La3Cu2In in P4/mmm / DFT (r2SCAN) / occupation n_5s per In atom 1.2 / occupied In 5s band center relative to the Fermi level -5.29 eV / occupation n_5p per In atom 1.9 / occupied In 5p band center relative to the Fermi level -1.47 eV
Cd2SeS in #115 / hybrid DFT (HSE06) / optical dielectric constant 5.62 / optical refractive index 2.37 / Δn 0.003 / sub-bandgap reflectance 0.165 / electronic polarizability 15.4 Å³ per formula unit; vs measured: Cd2SeS (alloy, P63mc): refractive index = 2.35 (film, transmission)
GdCuOSe in #129, +2.25% uniaxial strain along [100] / hybrid DFT (HSE06) (remark: without LO-TO splitting) / maximum zone-center phonon frequency (no LO-TO splitting) 496 cm^-1
CuRe2(NH3)4O8 in #2 / r2SCAN+U+rVV10 / copper electric field gradient (Vzz) -9.05 ×10²¹ V/m² / (Vxx − Vyy)/Vzz at the Cu site 0.04 / Cu NQCC (absolute value) 48.2 MHz / highest Cu NQR frequency 24.1 MHz / rhenium electric field gradient (Vzz) 8.77 ×10²¹ V/m² / (Vxx − Vyy)/Vzz at the Re site 0.33
BaCa2Pd9 in #166 / DFT (r2SCAN) / colour parameter L* 80 / CIE 1976 a* coordinate -1 / CIE b* 6 / CIELAB chroma C* 6
Y2Rh2O7 in Fd-3m / DFT (r2SCAN) / occupation n_4d per Y atom 1.1 / occupied Y 4d band center relative to the Fermi level -4.02 eV / occupation n_4d per Rh atom 6.9 / occupied Rh 4d band center relative to the Fermi level -3.14 eV / occupation n_2p per O atom 4.9 / occupied O 2p band center relative to the Fermi level -3.63 eV
La3Ga5HfO14 in #150, (10-10) face, Ga termination above O and, on the other side, O termination above GaO / DFT (r2SCAN) / average surface energy of the two slab faces 1.29 J/m2 / occupied surface-state level above the bulk VBM 0.96 eV / average tensile surface stress (τ11 + τ22)/2 -1.5 N/m
InGeO3 in C2/c, holes / r2SCAN+SOC / maximum power factor divided by relaxation time at 300 K 9.2 ×10¹⁰ W/(m K² s) / maximum power factor divided by relaxation time at 600 K 15 ×10¹⁰ W/(m K² s) / maximum power factor divided by relaxation time at 900 K 18 ×10¹⁰ W/(m K² s)
calcium zinc oxysulfide in #186, holes in the valence band / r2SCAN+SOC / S at carrier concentration 1e+18 cm⁻³ and T = 300 K 559 uV/K / S at carrier concentration 1e+19 cm⁻³ and T = 300 K 364 uV/K / S at carrier concentration 1e+20 cm⁻³ and T = 300 K 184 uV/K / S at carrier concentration 1e+21 cm⁻³ and T = 300 K 58 uV/K
glycine sodium nitrate in #9 / DFT (r2SCAN) / powder d_eff 0.45 pm/V / maximum SHG coefficient d for parallel pump and harmonic polarizations 0.92 pm/V / Miller's delta 0.221 pm/V
Be8CoIrAl2 in P-4m2, +1% uniaxial strain along [100] / hybrid DFT (HSE06) (remark: doubtful: the k-points may have missed a band edge, or a crossing of bands) / calculated direct band gap 0.925 eV
palladium tetrafluoride in #43, +2.4% biaxial strain in the (001) plane, other dimensions held / DFT-PBEsol / lowest zone-center optical phonon frequency (negative if imaginary) 50.74 cm^-1
MgSc2Te4 in C2/m, temperature: 300, mass of: Mg, mass: 72.6 / Boltzmann equation in PET-MAD, on a structure that the potential relaxed and DFT didn't, with Mg's mass set to 72.6 / average lattice thermal conductivity at 300 K from the Boltzmann transport equation (machine-learned potential, mass of one element changed) 1.56 W/(m K) / phonon thermal conductivity κph in the best heat-conducting direction at 300 K with the mass of one atomic species altered (Boltzmann transport, machine learning interatomic potential) 2.02 W/(m K) / lattice thermal conductivity along the least conductive direction at 300 K (BTE, machine-learned potential, atomic mass of one element changed) 0.97 W/(m K) / lattice thermal conductivity anisotropy ratio κ_max/κ_min at 300 K (BTE, machine-learned potential, one element's mass changed) 2.08 / average κL at 300 K without isotope scattering (MLIP, BTE, one element's mass altered) 1.57 W/(m K) / average phonon linewidth-to-frequency ratio at 300 K from the Boltzmann transport equation using a machine-learned potential with the mass of one element altered 3.04 %
Ta2Si3C2Ge3 in #160 / DFT-PBEsol / calculated E_gap 0.00 eV
SrNiAs2 in Cmcm / DFT (r2SCAN) / ρλ figure of merit along the worst transport axis 50.7 ×10⁻¹⁶ Ω m²
barium copper sulfur fluoride in #129 / revTPSS / mean atomic volume 18.7 A^3/atom
Ca2ScS3 in #164 / DFT (r2SCAN) / mean Bader basin volume V_Bader of Ca 12.9 Å³ / mean Bader basin volume V_Bader of Sc 11.3 Å³ / mean Bader basin volume V_Bader of S 29.4 Å³
rutile titanium dioxide, F_O defect / DD-RSH-CAM (remark: further charges may be stable) / trap level Et − Ev (+1/0) 3.14 eV
P2WO8 in #12, Si_P defect (site 2 of 2), 1 in 8 / HSE03 (remark: doubtful) / calculated width of the largest electronic gap close to EF 1.994 eV
chalcostibite copper antimony disulfide, +2.4% biaxial strain in the (100) plane, other dimensions held / hybrid DFT (HSE06) / calculated direct band gap 1.333 eV; vs measured: unstrained CuSbS2 (Pnma): smallest direct gap = 1.6 eV (300 K, optical absorption)
TcOCl2 in #12 / r2SCAN+rVV10 / Fermi-level density of states 0.39 per eV per atom
TiW2 in #227 / MACE-MPA-0 (machine-learned potential) / formation enthalpy 0.07 eV atom⁻¹
NbSiC2 in R3m, on the lattice of TiSiC2 / hybrid DFT (HSE06) / calculated E_gap 0.00 eV
Hf2Pd2GaBi in #122 / DFT (r2SCAN) / wavenumber of the most intense infrared band 189 cm^-1 / intensity of the strongest IR band 320 km/mol / sum of IR intensities 915 km/mol / highest polar longitudinal optical phonon frequency 206 cm^-1
SrLa2WO7 in #14, n-type conduction / HSE06+SOC (remark: The electrons are so heavy that they may hop rather than move in bands, which the calculation assumes) / S at carrier concentration 1e+18 cm⁻³ and T = 600 K -779 uV/K / S at carrier concentration 1e+19 cm⁻³ and T = 600 K -580 uV/K / S at carrier concentration 1e+20 cm⁻³ and T = 600 K -382 uV/K / S at carrier concentration 1e+21 cm⁻³ and T = 600 K -189 uV/K
CdSnF6 in #148, Sn_Cd defect / r2SCAN with HSE06 band edges (remark: further charges may be stable) / trap level Et − Ev (+2/0) 4.07 eV / trap depth Ec − Et (+2/0) 2.18 eV
NdPd2Si in Pnma / DFT (r2SCAN) / plasma frequency 2.3 eV / root-mean-square Fermi velocity 0.31 ×10⁶ m/s / spin-summed Fermi-level DOS 0.42 per eV per atom / electron–phonon mass-enhancement parameter λ 0.47 / transport electron-phonon coupling constant 0.48 / median phonon energy weighted by α_tr²F(ω)/ω 11 meV
MgZn2WO6 in #146 / hybrid DFT (HSE06) / lowest zone-center optical phonon frequency (negative if imaginary) 66.66 cm^-1
TiIrZnAl in #216 / DFT (r2SCAN) (remark: signs depend on the cell's orientation) / lattice contribution to the linear electro-optic coefficient r41 -0.53 pm/V
Cs2Hf2O5 in #12 / DFT (r2SCAN) / calculated Eg^dir 4.57 eV / calculated fundamental gap including spin–orbit effects 4.55 eV
Ba5Ga2Al3Sn in #187 / DFT (r2SCAN) / density of states at the Fermi level with spin-orbit coupling 0.23 per eV per atom
C5H10F2N2 in C2/c / r2SCAN+rVV10 / mean Bader basin volume V_Bader of C 7.2 Å³ / mean Bader basin volume V_Bader of H 6.5 Å³ / mean Bader basin volume V_Bader of N 11.2 Å³ / mean Bader basin volume V_Bader of F 14.3 Å³